Computed values

| Formula | Space group | Case | expt. | Method | Result |
|---|---|---|---|---|---|
| ordered PtTe0.25S0.75 | I-42m | - | - | DFT (PBEsol) | mean linear expansion coefficient α at room temperature 2.552 ×10⁻⁶ K⁻¹; overall Grueneisen parameter (T = 300 K) 0.482; C_p at room temperature 44.92 J/(mol K); entropy at 298.15 K 64.38 J/(mol K) |
| H1 O8 V4 | Pm | - | - | PBEsol, quasi-harmonic to first order, at constant pressure | heat capacity at constant pressure at 300 K by PBEsol 240 J/(mol K) |
| Cl4 La2 O2 Zn1 | P-4m2 | - | - | r2SCAN+rVV10, quasi-harmonic to first order, at constant pressure | r2SCAN isobaric heat capacity at room temperature 205.2 J/(mol K) |
| magnesium cadmium sulfide (MgCd2S3) | P3m1 | - | - | PET-OMAD-S (machine-learned potential) | minimum optical phonon frequency ω_min at the Γ point (imaginary modes negative) 37.99 1/cm; mean linear expansion coefficient α at room temperature 4.168 ×10⁻⁶ K⁻¹; overall Grueneisen parameter (T = 300 K) 0.462; C_p at room temperature 137.10 J/(mol K); entropy at 298.15 K 199.38 J/(mol K) |
| strontium gallium tin hydride (SrGaSnH) | P3m1 | - | - | PET-OMAD-S (machine-learned potential) | entropy at 298.15 K 129.08 J/(mol K) |
| F4 Ni5 O8 V2 | P-1 | element: Ni | - | a learned potential, harmonic, at constant volume, on a structure that the potential relaxed and DFT didn't | harmonic phonon heat capacity at 298 K calculated with a machine-learned potential 361 J/(mol K) |
| defect chalcopyrite cadmium indium selenide (CdIn2Se4) | I-4 | - | - | PET-OMAD-S (machine-learned potential) | mean linear expansion coefficient α at room temperature 10.34 ×10⁻⁶ K⁻¹; overall Grueneisen parameter (T = 300 K) 0.625; C_p at room temperature 168.91 J/(mol K); entropy at 298.15 K 292.60 J/(mol K) |
| L12 AuPd3 | - | - | - | DFT (PBEsol) | minimum optical phonon frequency ω_min at the Γ point (imaginary modes negative) 129.1 1/cm; mean linear expansion coefficient α at room temperature 10.66 ×10⁻⁶ K⁻¹; overall Grueneisen parameter (T = 300 K) 2.320; C_p at room temperature 101.52 J/(mol K); entropy at 298.15 K 151.08 J/(mol K) |
| rocksalt sodium bromide (NaBr) | - | - | linear thermal expansion coefficient 43 10⁻⁶/K (NaCl type), Grüneisen parameter 1.72 (NaCl structure, 298 K, thermal expansion data), heat capacity 52.3 J/(mol K) (B1, 298 K), standard entropy 86.8 J/(mol K) (298.15 K, evaluated compilation) | DFT (PBEsol) | mean linear expansion coefficient α at room temperature 39.84 ×10⁻⁶ K⁻¹; overall Grueneisen parameter (T = 300 K) 1.675; C_p at room temperature 51.50 J/(mol K); entropy at 298.15 K 86.34 J/(mol K) |
| scandium cobalt carbide (ScCoC2) | Amm2 | - | - | PBEsol, quasi-harmonic to first order, at constant pressure, with the electrons' part, if any | heat capacity at constant pressure at 300 K by PBEsol 73.6 J/(mol K) |
| barium metatantalate (BaTa2O6) | P-31m | - | - | PBEsol, harmonic, at constant volume | constant-volume heat capacity at 298 K (PBEsol, harmonic approximation) 172.8 J/(mol K) |
| BaSb | C2/m | - | - | r2SCAN+rVV10, harmonic | band-edge frequency ratio f_upper/f_lower of the first phononic bandgap calculated with r2SCAN (1 if no gap exists) 1.38; r2SCAN ZPE 15.7 meV atom⁻¹; S_vib(298 K, r2SCAN) 98.6 J/(mol K) |
| BaGaSiH | P3m1 | - | - | DFT (PBEsol) | entropy at 298.15 K 107.60 J/(mol K) |
| Cu-In-Pb compound Cu2In3Pb | Pmma | - | - | a learned potential, quasi-harmonic to first order, at constant pressure, on a structure that the potential relaxed and DFT didn't | constant-pressure heat capacity at room temperature from a machine-learning potential 151.2 J/(mol K) |
| barium nickel manganese oxide (Ba2NiMnO6) | R-3m | - | - | PET-OMat, harmonic, at constant volume, on a structure that the potential relaxed and DFT didn't | harmonic phonon heat capacity at 298 K calculated with a machine-learned potential 207 J/(mol K) |
| B2 NdZn | - | - | - | PET-OMat, quasi-harmonic to first order, at constant pressure (on a structure that the potential relaxed and DFT didn't) | constant-pressure heat capacity at room temperature from a machine-learning potential 50.0 J/(mol K) |